Computed values

Q: What does r²SCAN with HSE06 band edges give for the V_Cu defect in CuZn2AlSe4 in I-42m?
A: The (0/−1) charge transition level above the VBM is 0.11 eV and the (0/−1) charge transition level below the CBM is 2.13 eV.

Q: What does r²SCAN with HSE06 band edges give for the V_N defect in BeAl2SiN4 in I-42m?
A: The spectral width of the emission at T = 300 K (e⁻ capture, initial q = +2) is 0.71 eV.

Task: estimate the r²SCAN+rVV10 result for Bi2Cu2InO4Te2 in I4/mmm.
Answer: ΔHf -0.99 eV atom⁻¹

Q: What does r2SCAN give for a (001) slab of Hf2PdSb3 in P-4m2 (top layer Sb, then Hf)?
A: The average surface formation energy is 0.74 J m⁻² and the isotropic part of the mean tensile surface stress is 1.3 N/m.

Q: What does r2SCAN give for Ca4Th3UN8 in R-3m?
A: The magnetisation μ0M is 0.075 T and the spin polarization ratio at the Fermi level is 60 %.

Q: What does r2SCAN give for Zr2TcIn in Fm-3m?
A: The density is 8.28 g/cm³, the decomposition energy ΔEd (compound minus competing phases) is 159 meV/atom, the energy of cohesion is 5.31 eV atom⁻¹ and the total DOS at the Fermi energy is 0.52 per eV per atom.

Q: What does r²SCAN+rVV10 give for C11H9AgCl4N2O2 in P2_1?
A: The minimum C–H interatomic distance is 1.09 Å, the minimum C–O interatomic distance is 1.24 Å, the minimum C–N interatomic distance is 1.35 Å, the smallest carbon–carbon separation d_min is 1.39 Å, the minimum C–Cl interatomic distance is 1.71 Å and the minimum Ag–C interatomic distance is 2.06 Å.

Task: estimate the r2SCAN result for Cd2GeAs4 in Pnma.
Answer: minimum Ge–As interatomic distance 2.43 Å, smallest arsenic–arsenic separation d_min 2.44 Å and minimum Cd–As interatomic distance 2.69 Å

Task: estimate the r²SCAN+rVV10 result for a (201) slab of ThS2 (thorium disulfide) in P4/nmm (alt. termination).
Answer: surface formation energy 0.60 J m⁻²

Q: What does r2SCAN give for a (001) slab of ordered Hf0.5Ti0.5O2 in P-1?
A: The adsorption energy of intact H2 (r²SCAN) is -0.07 eV.

Q: What does r²SCAN and HSE06 give for Na3Gd(CO3)3 in Ama2?
A: The max. thickness-shear k² is 2.5 %, the largest effective transverse piezoelectric coefficient of a clamped film is 0.28 C/m2 and the highest figure of merit for piezoelectric energy harvesting is 1.3 GPa.

Task: estimate the HSE06 + spin-orbit coupling result for n-type conduction in Zr3Al4C6 in R-3m.
Answer: Seebeck coefficient α for a doping density of 1e+20/cm³ at 300 K -2 uV/K and Seebeck coefficient α for a doping density of 1e+21/cm³ at 300 K -2 uV/K

Q: What does r2SCAN give for YCoCuSi2 in I-4m2?
A: The real part of the dielectric function at 633 nm is -2.5 and the imaginary dielectric function ε2(633 nm) is 18.

Q: What does r2SCAN give for LiCuP2N4 in C222_1?
A: The bulk modulus K is 182 GPa.

Q: What does DD-RSH-CAM with spin-orbit coupling give for Mg2CdZnS4 in I-42m?
A: The calculated bandgap is 4.31 eV.

Task: estimate the LDA result for VAu6Cu in P4/mmm.
Answer: magnetic moment 0.00 Bohr magnetons per atom

Q: What does r2SCAN give for La4Pd12P in I4mm?
A: The La 5d PDOS at EF (states/eV/La atom) is 0.21, the La 4f PDOS at EF (states/eV/La atom) is 0.027, the Pd 4d PDOS at EF (states/eV/Pd atom) is 0.10 and the P 3p PDOS at EF (states/eV/P atom) is 0.43.

Q: What does HSE06 give for K2NaCu2Cl6 in C2/m?
A: The size of the largest magnetic moment inside any copper atomic sphere is 0.35 Bohr magnetons.

Task: estimate the r2SCAN result for CaAu2Sb in Pmmm.
Answer: spectral position of the reflectivity minimum 600 nm and dip reflectance 42 %

Task: estimate the r2SCAN result for FeAu3 in P4/mmm.
Answer: magnetic moment 0.00 Bohr magnetons per atom
Experimentally, FeAu3 (alloy, Fm-3m) has a saturation moment per atom of 0.725 μB.

Q: What does r²SCAN + spin-orbit coupling give for RbBiS2 in R-3m (remark: The undoped crystal's own electrons and holes change the coefficient by 10 μV/K or more up to 10¹⁸ per cm³ at 900 K, and the second set's often at heavier doping and lower temperature too. Those values hang on the gap, and on giving electrons and holes the same relaxation time. r2SCAN usually makes a gap too narrow. HSE06 gives these bands a gap of 1.49 eV)?
A: The Sa (undoped, 900 K) is -403 uV/K and the thermoelectric power of the undoped crystal parallel to the c axis at 900 K is -173 uV/K.

Task: estimate the r2SCAN result for Mg2Zn3Ge in R-3m.
Answer: R at λ = 450 nm 71 %, R at λ = 550 nm 75 %, R at λ = 633 nm 76 % and R at λ = 650 nm 76 %

Q: What does r²SCAN+U give for NiRuF6 in R-3?
A: The mean atomic volume is 12.1 A^3/atom.

Q: What does r2SCAN give for Rh2GaAl in Fm-3m?
A: The bulk modulus K is 216 GPa.